First-principles data

According to r2SCAN+U, Mn<sub>2</sub>Fe<sub>3</sub>W(PO<sub>4</sub>)<sub>6</sub> (#146) has a bulk modulus of 139 GPa.

At the r2SCAN level, Ta4Co4Si7 (I4/mmm) shows a bulk modulus of 237 GPa.

At the r2SCAN level, MgSnF<sub>4</sub> (#36) shows a bulk modulus of 44 GPa.

At the r2SCAN level, La<sub>6</sub>CO<sub>2</sub>N<sub>3</sub> (#12) shows a bulk modulus of 124 GPa.

At the PBEsol level, LaPd<sub>5</sub> (#216) (on the lattice of LaCu5) shows a bulk modulus of 311 GPa.

According to HSE06, WCu<sub>2</sub>Al (#123) has a bulk modulus of 183 GPa.

According to r2SCAN, SrAl<sub>2</sub>O<sub>4</sub> (#4) has a bulk modulus of 87 GPa.

At the r2SCAN level, Ta<sub>6</sub>Mn<sub>5</sub>Fe (#71) shows a bulk modulus of 246 GPa.

According to r2SCAN, cubic Sr<sub>2</sub>MgWO<sub>6</sub> has a bulk modulus of 146 GPa.

According to r2SCAN, KSi (#218) has a bulk modulus of 18 GPa.

At the r2SCAN level, Fe<sub>6</sub>AlGe (#123) shows a bulk modulus of 163 GPa.

At the r2SCAN level, Mn<sub>3</sub>Sc<sub>2</sub>In<sub>6</sub>Al<sub>13</sub>O<sub>36</sub> (#8) shows a bulk modulus of 204 GPa.

According to r2SCAN, tetragonal WSi2 (I4/mmm) has a bulk modulus of 235 GPa. In experiments on it, the bulk modulus is 222 GPa.

At the r2SCAN+rVV10 level, Ba3Ga2As4 (C2/m) shows a bulk modulus of 36 GPa.

According to LDA, Li<sub>2</sub>B<sub>4</sub>O<sub>7</sub> (#110) has a bulk modulus of 41 GPa.

At the r2SCAN level, Zr<sub>2</sub>InC MAX phase (#194) shows a bulk modulus of 127 GPa. In experiments on it, the bulk modulus is 127 GPa (211 MAX phase, hexagonal, powder, high-pressure XRD in DAC).

According to r2SCAN, Ni<sub>2</sub>VAl (#123) has a bulk modulus of 186 GPa.

At the r2SCAN+U+rVV10 level, RbVCl<sub>3</sub> (#194) shows a bulk modulus of 23 GPa.

According to HSE06, CaB<sub>6</sub> (#221) has a bulk modulus of 156 GPa. In the lab, CaB6 (Pm-3m) shows a bulk modulus of 170 GPa (powder, synchrotron XRD in a diamond anvil cell at room temperature).

According to r2SCAN+U, Ba2LaMoO6 (C2/m) has a bulk modulus of 128 GPa.

According to PET-MAD-S 1.6 (machine-learned potential), LaPtAuZn<sub>2</sub> (#129) (remark: doubtful: it relaxed to a cell whose proportions differ from the given one's by over 8%) has a bulk modulus of 104 GPa.

According to r2SCAN, Sc<sub>6</sub>CrO<sub>12</sub> (#148) has a bulk modulus of 179 GPa.

According to r2SCAN, Nb<sub>3</sub>CrB<sub>7</sub> (#63) has a bulk modulus of 284 GPa.

At the PBEsol level, Zn<sub>3</sub>Se<sub>2</sub>Te (#44) shows a bulk modulus of 59 GPa.